First-principles data

Calculations on chalcopyrite silver aluminum telluride with r2SCAN+rVV10 yield a lattice thermal conductivity κa at 300 K from r2SCAN BTE calculations of 1.58 W/mK, a lattice thermal cond. κ_latt ∥ b (T = 300 K, r2SCAN, Boltzmann eq.) of 1.58 W/mK, a κL along c at 300 K (r2SCAN-BTE) of 1.43 W/mK, a thermal-conductivity-weighted median phonon mean free path at 300 K from r2SCAN BTE calculations of 48.0 nm, an isotopically pure average lattice thermal conductivity at 300 K (r2SCAN, BTE) of 1.53 W/mK and a Γ_4ph/Γ_total of heat-carrying phonons at 300 K (r2SCAN, BTE) of 26.0 %.

With r2SCAN, we obtain for calcium hafnate (R3c, no. 161) a lattice thermal conductivity κa at 300 K from r2SCAN BTE calculations of 8.26 W/mK, a lattice thermal cond. κ_latt ∥ b (T = 300 K, r2SCAN, Boltzmann eq.) of 8.26 W/mK, a κL along c at 300 K (r2SCAN-BTE) of 8.46 W/mK, a thermal-conductivity-weighted median phonon mean free path at 300 K from r2SCAN BTE calculations of 61.2 nm, an isotopically pure average lattice thermal conductivity at 300 K (r2SCAN, BTE) of 8.36 W/mK and a Γ_4ph/Γ_total of heat-carrying phonons at 300 K (r2SCAN, BTE) of 4.0 %.

With r2SCAN, we obtain for SmZnPO (R-3m, no. 166) a lattice thermal conductivity κa at 300 K from r2SCAN BTE calculations of 10.71 W/mK, a lattice thermal cond. κ_latt ∥ b (T = 300 K, r2SCAN, Boltzmann eq.) of 10.71 W/mK, a κL along c at 300 K (r2SCAN-BTE) of 5.81 W/mK, a thermal-conductivity-weighted median phonon mean free path at 300 K from r2SCAN BTE calculations of 75.8 nm, an isotopically pure average lattice thermal conductivity at 300 K (r2SCAN, BTE) of 9.39 W/mK and a Γ_4ph/Γ_total of heat-carrying phonons at 300 K (r2SCAN, BTE) of 6.7 %.

With r2SCAN, we obtain for BaAu2P4 (Fddd, no. 70) a lattice thermal conductivity κa at 300 K from r2SCAN BTE calculations of 4.18 W/mK, a lattice thermal cond. κ_latt ∥ b (T = 300 K, r2SCAN, Boltzmann eq.) of 4.35 W/mK, a κL along c at 300 K (r2SCAN-BTE) of 0.70 W/mK, a thermal-conductivity-weighted median phonon mean free path at 300 K from r2SCAN BTE calculations of 9.8 nm, an isotopically pure average lattice thermal conductivity at 300 K (r2SCAN, BTE) of 3.08 W/mK and a Γ_4ph/Γ_total of heat-carrying phonons at 300 K (r2SCAN, BTE) of 11.8 %.

In experiments on InSe (R3m), the thermal conductivity is 0.76 W/(m K) (along c, 295 K, time-domain thermoreflectance). In experiments on InSe (γ, R3m), the thermal conductivity is 8.5 W/(m K) (in the basal plane). Calculations on β-indium monoselenide with r2SCAN+rVV10 yield a lattice thermal conductivity κa at 300 K from r2SCAN BTE calculations of 10.45 W/mK, a lattice thermal cond. κ_latt ∥ b (T = 300 K, r2SCAN, Boltzmann eq.) of 10.45 W/mK, a κL along c at 300 K (r2SCAN-BTE) of 1.38 W/mK, a thermal-conductivity-weighted median phonon mean free path at 300 K from r2SCAN BTE calculations of 73.2 nm, an isotopically pure average lattice thermal conductivity at 300 K (r2SCAN, BTE) of 7.56 W/mK and a Γ_4ph/Γ_total of heat-carrying phonons at 300 K (r2SCAN, BTE) of 16.5 %.

Measurements on Si (Fd-3m) find a thermal conductivity of 150 W/(m K) (diamond cubic, 300 K) and a thermal conductivity of 157 W/(m K) (rounded guide value). With r2SCAN, we obtain for diamond cubic Si (Fd-3m) a lattice thermal conductivity κa at 300 K from r2SCAN BTE calculations of 159.73 W/mK, a lattice thermal cond. κ_latt ∥ b (T = 300 K, r2SCAN, Boltzmann eq.) of 159.73 W/mK, a κL along c at 300 K (r2SCAN-BTE) of 159.73 W/mK, a thermal-conductivity-weighted median phonon mean free path at 300 K from r2SCAN BTE calculations of 446.2 nm, an isotopically pure average lattice thermal conductivity at 300 K (r2SCAN, BTE) of 169.50 W/mK and a Γ_4ph/Γ_total of heat-carrying phonons (r2SCAN, 300 K) of 7 %.

When CrSi2 (P6222) is measured, the thermal conductivity is 10.5 W/(m K) (single crystal, in the basal plane, 300 K, less the electrons' part) and the thermal conductivity is 14.5 W/(m K) (single crystal, along c, 300 K, less the electrons' part). With r2SCAN, we obtain for C40 chromium disilicide (P6_222, no. 180) a lattice thermal conductivity κa at 300 K from r2SCAN BTE calculations of 25.29 W/mK, a lattice thermal cond. κ_latt ∥ b (T = 300 K, r2SCAN, Boltzmann eq.) of 25.29 W/mK, a κL along c at 300 K (r2SCAN-BTE) of 34.37 W/mK, a thermal-conductivity-weighted median phonon mean free path at 300 K from r2SCAN BTE calculations of 39.1 nm, an isotopically pure average lattice thermal conductivity at 300 K (r2SCAN, BTE) of 30.42 W/mK and a Γ_4ph/Γ_total of heat-carrying phonons at 300 K (r2SCAN, BTE) of 4.7 %.

Calculations on ScSbTe3 (Pnma, no. 62) with r2SCAN+rVV10 yield a lattice thermal conductivity κa at 300 K from r2SCAN BTE calculations of 0.78 W/mK, a lattice thermal cond. κ_latt ∥ b (T = 300 K, r2SCAN, Boltzmann eq.) of 2.17 W/mK, a κL along c at 300 K (r2SCAN-BTE) of 0.44 W/mK, a thermal-conductivity-weighted median phonon mean free path at 300 K from r2SCAN BTE calculations of 13.7 nm, an isotopically pure average lattice thermal conductivity at 300 K (r2SCAN, BTE) of 1.14 W/mK and a Γ_4ph/Γ_total of heat-carrying phonons at 300 K (r2SCAN, BTE) of 12.8 %.

With r2SCAN, we obtain for K3Ta3O6(BO3)2 (P-62m, no. 189) a lattice thermal conductivity κa at 300 K from r2SCAN BTE calculations of 1.32 W/mK, a lattice thermal cond. κ_latt ∥ b (T = 300 K, r2SCAN, Boltzmann eq.) of 1.32 W/mK, a κL along c at 300 K (r2SCAN-BTE) of 4.20 W/mK, a thermal-conductivity-weighted median phonon mean free path at 300 K from r2SCAN BTE calculations of 5.1 nm, an isotopically pure average lattice thermal conductivity at 300 K (r2SCAN, BTE) of 2.30 W/mK and a Γ_4ph/Γ_total of heat-carrying phonons at 300 K (r2SCAN, BTE) of 21.0 %.

Calculations on RbBaYWO6 (P4/nmm, no. 129) with r2SCAN yield a lattice thermal conductivity κa at 300 K from r2SCAN BTE calculations of 5.80 W/mK, a lattice thermal cond. κ_latt ∥ b (T = 300 K, r2SCAN, Boltzmann eq.) of 5.80 W/mK, a κL along c at 300 K (r2SCAN-BTE) of 4.81 W/mK, a thermal-conductivity-weighted median phonon mean free path at 300 K from r2SCAN BTE calculations of 17.8 nm, an isotopically pure average lattice thermal conductivity at 300 K (r2SCAN, BTE) of 5.52 W/mK and a Γ_4ph/Γ_total of heat-carrying phonons at 300 K (r2SCAN, BTE) of 9.8 %.

Calculations on Gd3GaO (Pm-3m, no. 221) with r2SCAN (remark: without scattering by electrons or spins; metallic, and in good metals electrons carry most of the heat; the lattice part leaves out scattering by electrons, so may be too high) yield a lattice thermal conductivity κa at 300 K from r2SCAN BTE calculations of 4.01 W/mK, a lattice thermal cond. κ_latt ∥ b (T = 300 K, r2SCAN, Boltzmann eq.) of 4.01 W/mK, a κL along c at 300 K (r2SCAN-BTE) of 4.01 W/mK, an isotopically pure average lattice thermal conductivity at 300 K (r2SCAN, BTE) of 4.06 W/mK and a max. principal κL (300 K, BTE, r2SCAN) of 4.01 W/mK.

Calculations on ZnIn4P4S (R3m, no. 160) with r2SCAN+rVV10 yield a lattice thermal conductivity κa at 300 K from r2SCAN BTE calculations of 11.55 W/mK, a lattice thermal cond. κ_latt ∥ b (T = 300 K, r2SCAN, Boltzmann eq.) of 11.55 W/mK, a κL along c at 300 K (r2SCAN-BTE) of 12.63 W/mK, a thermal-conductivity-weighted median phonon mean free path at 300 K from r2SCAN BTE calculations of 170.4 nm, an isotopically pure average lattice thermal conductivity at 300 K (r2SCAN, BTE) of 12.02 W/mK and a Γ_4ph/Γ_total of heat-carrying phonons at 300 K (r2SCAN, BTE) of 17.1 %.

With r2SCAN, we obtain for YbVO4 (I41/amd) (remark: without scattering by spins) a lattice thermal conductivity κa at 300 K from r2SCAN BTE calculations of 5.01 W/mK, a lattice thermal cond. κ_latt ∥ b (T = 300 K, r2SCAN, Boltzmann eq.) of 5.01 W/mK, a κL along c at 300 K (r2SCAN-BTE) of 6.45 W/mK, an isotopically pure average lattice thermal conductivity at 300 K (r2SCAN, BTE) of 5.50 W/mK and a max. principal κL (300 K, BTE, r2SCAN) of 6.45 W/mK.

With r2SCAN+rVV10, we obtain for Li2MgF4 (Pbam, no. 55) a lattice thermal conductivity κa at 300 K from r2SCAN BTE calculations of 2.16 W/mK, a lattice thermal cond. κ_latt ∥ b (T = 300 K, r2SCAN, Boltzmann eq.) of 2.85 W/mK, a κL along c at 300 K (r2SCAN-BTE) of 4.03 W/mK, a thermal-conductivity-weighted median phonon mean free path at 300 K from r2SCAN BTE calculations of 1.6 nm, an isotopically pure average lattice thermal conductivity at 300 K (r2SCAN, BTE) of 3.03 W/mK and a Γ_4ph/Γ_total of heat-carrying phonons at 300 K (r2SCAN, BTE) of 29.1 %.

In experiments on GeS (Pnma), the thermal conductivity is 2 W/(m K) (single crystal, 298 K, approximate). With r2SCAN+D4, we obtain for orthorhombic germanium monosulfide a lattice thermal conductivity κa at 300 K from r2SCAN BTE calculations of 1.83 W/mK, a lattice thermal cond. κ_latt ∥ b (T = 300 K, r2SCAN, Boltzmann eq.) of 10.83 W/mK, a κL along c at 300 K (r2SCAN-BTE) of 4.26 W/mK, a Γ_4ph/Γ_total of heat-carrying phonons at 300 K (r2SCAN, BTE) of 11.0 %, a thermal-conductivity-weighted median phonon mean free path at 300 K from r2SCAN BTE calculations of 23.6 nm and an isotopically pure average lattice thermal conductivity at 300 K (r2SCAN, BTE) of 5.94 W/mK.

Calculations on CaTi2SnO6 (Amm2, no. 38) with r2SCAN yield a lattice thermal conductivity κa at 300 K from r2SCAN BTE calculations of 6.79 W/mK, a lattice thermal cond. κ_latt ∥ b (T = 300 K, r2SCAN, Boltzmann eq.) of 5.46 W/mK, a κL along c at 300 K (r2SCAN-BTE) of 3.37 W/mK, a thermal-conductivity-weighted median phonon mean free path at 300 K from r2SCAN BTE calculations of 21.5 nm, an isotopically pure average lattice thermal conductivity at 300 K (r2SCAN, BTE) of 5.26 W/mK and a Γ_4ph/Γ_total of heat-carrying phonons at 300 K (r2SCAN, BTE) of 5.4 %.